Task: estimate the r2SCAN result for TiTa2Sn (Cmcm, No. 63).
Answer: nearest neighbours (Ta–Ta) 2.80 Å and nearest neighbours (Ti–Sn) 2.82 Å

Task: estimate the r2SCAN result for Ca7TiN6 (Ibam).
Answer: electrons per atom (filled shells, Ti 3d) 2.4, band centre from the valence band top (filled shells, Ti 3d) -1.92 eV, electrons per atom (filled shells, N 2p) 4.7 and band centre from the valence band top (filled shells, N 2p) -1.16 eV

Task: estimate the rev-vdW-DF2 result for HfPt2SSe5 (Cm, No. 8).
Answer: volume 22.2 Å³/atom

Task: estimate the optB88-vdW result for a Ta atom occupying a vanadium lattice site in VFe4AlSi2 (R-3m, No. 166) (1 of 4 replaced) (remark: doubtful: it includes the strain energy of another functional's geometry).
Answer: substitution energy 0.54 eV

Q: What does r2SCAN give for La2Pd3GaSi4 (P-4m2)?
A: The mean Bader charge (La) is 1.55 e, the mean Bader charge (Pd) is -1.08 e, the mean Bader charge (Ga) is 0.04 e and the mean Bader charge (Si) is 0.03 e.

Q: What does r2SCAN give for Ca2Pd3Al (R-3m, No. 166)?
A: The spin polarisation of the current, negative for the minority spin is 0.00 %, the lowest plasma frequency of any direction is 3.85 eV, the highest plasma frequency of any direction is 5.42 eV, the resistivity times mean free path is 15.8 10⁻¹⁶ Ω m², the resistivity times mean free path, along the best axis is 11.3 10⁻¹⁶ Ω m² and the resistivity times mean free path, along the worst axis is 19.7 10⁻¹⁶ Ω m².

Q: What does r2SCAN with spin–orbit coupling give for electron transport in AgGeSbO5 (C2/c, No. 15) (remark: The undoped crystal's own electrons and holes change the coefficient by 10 μV/K or more up to 10¹⁸ per cm³ at 900 K, and the second set's often at heavier doping and lower temperature too. Those values hang on the gap, and on giving electrons and holes the same relaxation time. r2SCAN usually makes a gap too narrow. HSE06 gives these bands a gap of 2.05 eV)?
A: The highest power factor over relaxation time (300 K) is 2.3 ×10¹⁰ W/(m K² s), the highest power factor over relaxation time (600 K) is 6.4 ×10¹⁰ W/(m K² s) and the highest power factor over relaxation time (900 K) is 12 ×10¹⁰ W/(m K² s).

Q: What does BLYP give for HfAl2 (Cmmm) (remark: without LO-TO splitting)?
A: The highest zone-center phonon is 292 cm-1.

Task: estimate the r2SCAN result for MnPd6Cu (Fm-3m, No. 225).
Answer: plasma frequency 5.52 eV, rms Fermi velocity 4.14 ×10⁵ m/s and resistivity times mean free path 8.10 ×10⁻¹⁶ Ω m²

Q: What does an estimate of Ce³⁺'s light (r2SCAN+U ΔSCF and a learned potential's force constants) give for LaLuI6 (R3, No. 146)?
A: The estimated Stokes shift of Ce³⁺ is 0.09 eV and the estimated width of each of Ce³⁺'s two emission bands at 300 K is 115 meV.

Q: What does r2SCAN give for KSrScSi2O7 (P21/c, No. 14)?
A: The volume is 13.1 Å³/atom.
Measurements on it find a volume of 13.09 Å³/atom (diffraction).

Q: What does r2SCAN give for ScMg3Pt4 (Pmma, No. 51)?
A: The width of hyperbolic range is 0.00 eV and the mean interband ε2 from 800 to 2500 nm is 31.

Task: estimate the HSE06 result for Ca6AuSb2 (P-62m, No. 189) (remark: doubtful: the k-mesh, or the interpolation on it, may be too coarse).
Answer: density of states within about 0.2 eV of the Fermi level 0.165 states/eV per atom

Q: What does OFR2 give for spinel Sn3N4 (Fd-3m)?
A: The isotropic shear modulus is 99.1 GPa, the isotropic Young's modulus is 251 GPa, the isotropic Poisson's ratio is 0.266, the elastic constant C11 is 267 GPa, the elastic constant C12 is 135 GPa and the elastic constant C13 is 135 GPa.
As measured, it has a shear modulus of 64 GPa (γ, spinel, nanoindentation).

Task: estimate the r2SCAN result for ZrRh4Zn2Al (P4/mmm).
Answer: formation energy -0.86 eV/atom

Q: What does r2SCAN give for CaAu2F8 (I422, No. 97)?
A: The static dielectric constant is 4.7.

Q: What does r2SCAN give for MnSc2Se4 (C2/m) (at 300 K)?
A: The median free path (heat carriers) is 14 nm, the median speed (heat carriers) is 2.3 km/s and the median lifetime (heat carriers) is 6.1 ps.

Task: estimate the r2SCAN result for BaPd2Ga3 (Cmcm, No. 63).
Answer: reflectance (450 nm) 50 %, reflectance (550 nm) 58 %, reflectance (633 nm) 56 % and reflectance (650 nm) 55 %

Task: estimate the r2SCAN with spin–orbit coupling result for MnNi5 (Amm2, No. 38).
Answer: spin magnetisation 1.24 T

Q: What does r2SCAN give for YCu3Sc2S6 (R3, No. 146)?
A: The shear modulus is 40 GPa and the Young's modulus is 103 GPa.

Q: What does r2SCAN give for the (101) facet of V5GaGe2 (I4/mcm, No. 140) (t_film = 6.4 Å)?
A: The work function is 4.24 eV.

Task: estimate the r2SCAN+rVV10 result for Rb2NaGdH6 (Fm-3m) (remark: the magnetic order is undecided).
Answer: largest atomic moment 6.83 μB, magnetisation 0.00 T and lead of parallel spins over the best other order 0.0 meV per magnetic atom

Q: What does MACE-MPA-0 (machine-learned potential) give for Ba2In2O5 (C2/m, No. 12)?
A: The volume is 18.2 Å³/atom.
Experimentally, Ba2In2O5 (Ima2) has a volume of 16.97 Å³/atom (diffraction).

Task: estimate the PBEsol result for ordered Sn0.125Ge0.875 (P-4m2, No. 115).
Answer: lowest optical phonon at the zone centre (negative if imaginary) 50.86 cm⁻¹

Task: estimate the r2SCAN result for BiZr4N2S (P-6m2).
Answer: plasma frequency 4.02 eV, rms Fermi velocity 4.82 ×10⁵ m/s, resistivity times mean free path 16.4 ×10⁻¹⁶ Ω m², lowest plasma frequency 3.29 eV, highest plasma frequency 4.34 eV and resistivity times mean free path along best axis 14.0 ×10⁻¹⁶ Ω m²

Task: estimate the HSE06 result for a neutral Si monovacancy (site 1 of 3) in La2Rh3GaSi4 (P-4m2, No. 115) (30-atom supercell).
Answer: density of states within about 0.4 eV of the Fermi level 0.420 states/eV per atom

Q: What does r2SCAN give for Nd3Cu4Ge4 (Immm)?
A: The wavelength (dip in reflectance) is 610 nm and the reflectance (dip in reflectance) is 44 %.

Q: What does r2SCAN+rVV10 give for amorphous 82.9SiO2-11.5B2O3-4.3Na2O-1.3Al2O3 (mol%) (remark: a learned potential made the glass)?
A: The mean Born charge (Al) is 2.60 e, the mean Born charge (B) is 2.20 e, the mean Born charge (Na) is 1.12 e, the mean Born charge (O) is -1.58 e and the mean Born charge (Si) is 3.19 e.

Q: What does HSE06 give for LiSrCuF6 (P312, No. 149)?
A: The calculated least direct gap is 4.46 eV.

Task: estimate the r2SCAN result for the (001) surface of Zr4Pt13Au3 (C2/m).
Answer: work function 5.09 eV

Q: What does PBEsol give for ordered Ba0.5Ca0.5IrGe3 (Amm2, No. 38)?
A: The lowest optical phonon at the zone centre (negative if imaginary) is 77.18 cm⁻¹.

Q: What does r2SCAN shifted to the HSE06 gap give for ordered Rb0.5Li0.5PO3 (Fdd2, No. 43)?
A: The refractive index at long wavelengths is 1.53, the electronic permittivity is 2.34, the refractive index at 589 nm is 1.54, the birefringence at long wavelengths is 0.009, the birefringence at 589 nm is 0.009 and the Abbe number is 83.